{"formula": "ordered chalcopyrite zinc tin diphosphide", "case": "-1% biaxial strain in the (001) plane", "xc": "HSE06", "calculated band gap Eg [eV]": 1.7, "experiment": "unstrained ZnSnP2 (I-42d): band gap = 1.66 eV"}
{"formula": "Zn7Se6Te", "sg": "R3m", "xc": "HSE06", "calculated band gap Eg [eV]": 1.4}
{"formula": "TiMoSe2Te2", "sg": "P3m1", "case": "+1.6% biaxial strain in the (0001) plane", "xc": "rev-vdW-DF2", "calculated band gap Eg [eV]": 0.0}
{"formula": "orthorhombic Ga2V3O8", "sg": "#64", "xc": "r2SCAN", "calculated band gap Eg [eV]": 0.0}
{"formula": "monoclinic Sr3(SeO3)2Cl2", "sg": "#5", "xc": "HSE06", "calculated band gap Eg [eV]": 5.7}
{"formula": "2H-SiC", "sg": "P63mc", "xc": "GFN1-xTB (tight binding)", "calculated band gap Eg [eV]": 2.7, "experiment": "band gap = 3.2 eV (2H)"}
{"formula": "orthorhombic NbW4Mo", "sg": "#38", "xc": "rSCAN", "calculated band gap Eg [eV]": 0.0}
{"formula": "tetragonal CZGeSe", "sg": "#82", "xc": "B3LYP", "calculated band gap Eg [eV]": 1.2, "experiment": "band gap = 1.38 eV (powder, diffuse reflectance)"}
{"formula": "trigonal RhAgNiAl5", "sg": "#156", "xc": "HSE12s", "calculated band gap Eg [eV]": 0.0}
{"formula": "KRh4S8", "sg": "C2/m", "xc": "r2SCAN", "calculated band gap Eg [eV]": 0.0}
{"formula": "monoclinic CsGaHP3O10", "sg": "#5", "xc": "HSE06", "calculated band gap Eg [eV]": 6.9}
{"formula": "LaMnF7", "sg": "P21/c", "xc": "HSE06", "calculated band gap Eg [eV]": 5.4}
{"formula": "BaMnTaN3", "sg": "P21", "xc": "r2SCAN", "calculated band gap Eg [eV]": 1.5}
{"formula": "orthorhombic Eu2Co2GeC", "sg": "#71", "xc": "HSE06", "calculated band gap Eg [eV]": 0.0}
{"formula": "orthorhombic BaSr2Ga2Sn2", "sg": "#71", "xc": "HSE06", "calculated band gap Eg [eV]": 0.0}
{"formula": "γ-trititanium pentaoxide", "xc": "HSE06", "calculated band gap Eg [eV]": 0.8, "experiment": "Ti3O5 (C2/m): band gap = 0.14 eV"}
{"formula": "Ti3Fe2Ag", "sg": "P4/mmm", "xc": "r2SCAN", "calculated band gap Eg [eV]": 0.0}
{"formula": "Y3TaO7", "sg": "Cmcm", "xc": "HSE06", "calculated band gap Eg [eV]": 5.2}
{"formula": "TaIrGe", "sg": "F-43m", "case": "+2.4% biaxial strain in the (110) plane", "xc": "DD-PBE0", "calculated band gap Eg [eV]": 1.1, "experiment": "unstrained TaIrGe (cubic half-Heusler (LiAlSi-type), F-43m): band gap = 1.64 eV (ceramic, 300 K, UV-vis diffuse reflectance)"}
{"formula": "tetragonal Mg6MnVO8", "sg": "#123", "xc": "HSE06", "calculated band gap Eg [eV]": 2.8}
{"formula": "TiIr2Ga", "sg": "I4/mmm", "case": "-2% uniaxial strain along [001]", "xc": "HSE06", "calculated band gap Eg [eV]": 0.0}
{"formula": "HfxMo1−xO2 (x = 0.75)", "sg": "#14", "case": "random alloy", "xc": "HSE06", "calculated band gap Eg [eV]": 2.6}
{"formula": "rhombohedral Ga2Al2BAs5", "sg": "#160", "case": "+0.5% biaxial strain in the (10-10) plane", "xc": "PBEsol", "remark": "doubtful: the gap is so narrow that the bands may be crossed or inverted", "calculated band gap Eg [eV]": 0.1}
{"formula": "hexagonal aluminium antimonide", "sg": "#186", "xc": "DD-RSH-CAM with spin-orbit coupling", "calculated band gap Eg [eV]": 1.5, "experiment": "AlSb (F-43m): band gap = 1.62 eV (300 K)"}